Task: estimate the r²SCAN+rVV10 result for rhombohedral InZnNS (#160) (temperature: 300, grain: 20).
Answer: largest eigenvalue of κ_lat (r2SCAN, phonon BTE, T = 300 K) 35.45 W/(m K), direction-averaged phonon thermal conductivity of the isotopically pure crystal at 300 K from the Boltzmann transport equation with r2SCAN 31.51 W/(m K), proportion of heat-carrying phonon scattering due to four-phonon interactions in an r2SCAN BTE calculation at 300 K 15.0 %, phonon MFP at 50% of cumulative κL at 300 K from the Boltzmann transport equation with r2SCAN 249.7 nm, κL along a at 300 K (BTE, r2SCAN) 35.45 W/(m K) and b-axis κl at T = 300 K obtained by solving the BTE with the r²SCAN functional 35.45 W/(m K)

Q: What does r2SCAN give for Cd2Ge2AsP3 (C2)?
A: The largest eigenvalue of κ_lat (r2SCAN, phonon BTE, T = 300 K) is 11.27 W/(m K).

Q: What does r²SCAN+rVV10 give for orthorhombic SnCdRbCsTe₄ (#23)?
A: The largest eigenvalue of κ_lat (r2SCAN, phonon BTE, T = 300 K) is 1.22 W/(m K).

Q: What does r2SCAN give for Cu2ZnGeTe4 (I-42m) (temperature: 300) (remark: without scattering by electrons)?
A: The largest eigenvalue of κ_lat (r2SCAN, phonon BTE, T = 300 K) is 10.73 W/(m K), the direction-averaged phonon thermal conductivity of the isotopically pure crystal at 300 K from the Boltzmann transport equation with r2SCAN is 10.46 W/(m K), the κL along a at 300 K (BTE, r2SCAN) is 10.73 W/(m K), the b-axis κl at T = 300 K obtained by solving the BTE with the r²SCAN functional is 10.73 W/(m K) and the phonon thermal conductivity along the c axis at 300 K from r2SCAN Boltzmann transport calculations is 9.15 W/(m K).
Measurements on Cu2ZnGeTe4 (I-42m) find a thermal conductivity of 3.8 W/(m K) (295 K, less the electrons' part, room-temperature lattice conductivity).

Task: estimate the r²SCAN+rVV10 result for tetragonal PbGe₄Si₃ (#121) (temperature: 300).
Answer: largest eigenvalue of κ_lat (r2SCAN, phonon BTE, T = 300 K) 24.56 W/(m K), direction-averaged phonon thermal conductivity of the isotopically pure crystal at 300 K from the Boltzmann transport equation with r2SCAN 24.31 W/(m K), proportion of heat-carrying phonon scattering due to four-phonon interactions in an r2SCAN BTE calculation at 300 K 8.8 %, phonon MFP at 50% of cumulative κL at 300 K from the Boltzmann transport equation with r2SCAN 414.4 nm, κL along a at 300 K (BTE, r2SCAN) 24.56 W/(m K) and b-axis κl at T = 300 K obtained by solving the BTE with the r²SCAN functional 24.56 W/(m K)

Q: What does r²SCAN+rVV10 give for orthorhombic CaCs₂Se₂ (#72)?
A: The largest eigenvalue of κ_lat (r2SCAN, phonon BTE, T = 300 K) is 0.83 W/(m K).

Task: estimate the r²SCAN+rVV10 result for cubic Bi₄SnK₈ (#227) (temperature: 300).
Answer: largest eigenvalue of κ_lat (r2SCAN, phonon BTE, T = 300 K) 0.70 W/(m K), direction-averaged phonon thermal conductivity of the isotopically pure crystal at 300 K from the Boltzmann transport equation with r2SCAN 0.70 W/(m K), proportion of heat-carrying phonon scattering due to four-phonon interactions in an r2SCAN BTE calculation at 300 K 6.5 %, phonon MFP at 50% of cumulative κL at 300 K from the Boltzmann transport equation with r2SCAN 43.4 nm, κL along a at 300 K (BTE, r2SCAN) 0.70 W/(m K) and b-axis κl at T = 300 K obtained by solving the BTE with the r²SCAN functional 0.70 W/(m K)

Task: estimate the r2SCAN result for trigonal Sc₂YN₃ (#164).
Answer: largest eigenvalue of κ_lat (r2SCAN, phonon BTE, T = 300 K) 16.39 W/(m K)

Task: estimate the r2SCAN result for orthorhombic Pr₃O₄Br (#63).
Answer: largest eigenvalue of κ_lat (r2SCAN, phonon BTE, T = 300 K) 5.61 W/(m K) and r2SCAN lattice thermal conductivity for 50 nm grains normalized to the bulk value at 300 K 72.3 %